DFT results

crystal, space group, case, theory, remark, Sommerfeld constant [mJ/(mol K²)], experiment
Ni3Si, Fm-3m, -, PBEsol+DMFT, -, 7.656, -
V4N3, -, "(100) film, about 8 Å thick, with Nb for the outermost V", PBEsol+DMFT, -, 14.077, -
Cr4N, Cmmm, at 7.5 GPa, PBEsol+DMFT, -, 19.325, -
RhN2, Pnnm, -, PBEsol+DMFT, -, 5.388, -
IrTi3, Fm-3m, -, PBEsol+DMFT, not the ground state, 21.960, "IrTi3 (Pm-3n): Sommerfeld coefficient = 22.48 mJ/(mol K²) (from the heat capacity, on a polycrystal)"
RuMo15, Pm-3m, at the lattice parameters of Ta15Ru, PBEsol+DMFT, -, 35.09, -
TaCo4Al3, I4/mmm, "(100) surface, 6.1 Å film", PBEsol+DMFT, -, 17.872, -
SnNiZr, P63mc, at the lattice parameters of ZrPdSn, PBEsol+DMFT, -, 1.620, -
WTaPd4, P4/mmm, -, PBEsol+DMFT, -, 10.506, -
Fe2Y4Mg3, P2/m, -, PBEsol+DMFT, -, 53.397, -
Co2Pt, C2/m, -, PBEsol+DMFT, -, 47.97, -
TiNb2Pt4Al, R-3m, -, PBEsol+DMFT, -, 22.368, -
SnCo, Cmcm, -, PBEsol+DMFT, -, 5.722, -
CuAuPt4Co2, P4mm, +1.5% (110) biaxial strain, PBEsol+DMFT, -, 116.40, -
ReWMoNbSe8, Pmm2, -0.75% (010) biaxial strain, PBEsol+DMFT, -, 14.83, -
Fe2Mn2Ge2N, C2/m, -, PBEsol+DMFT, -, 58.072, -
In3FeZr2, P63/mmc, at the lattice parameters of Zr2FeAl3, PBEsol+DMFT, -, 22.230, -
ZnAgTi, P-6m2, -, PBEsol+DMFT, -, 6.465, -
InPdF6, P21/c, -, PBEsol+DMFT, -, 12.432, -
CoNbP, P-62m, -, PBEsol+DMFT, -, 5.943, -
Cu3Au4Ru, Pmmm, -, PBEsol+DMFT, -, 10.016, -
VZrHf2N2, Pm, -, PBEsol+DMFT, -, 7.038, -
WIr2Co, Ama2, -, PBEsol+DMFT, -, 9.840, -
ScCo2Sn, Fm-3m, -, PBEsol+DMFT, -, 37.544, -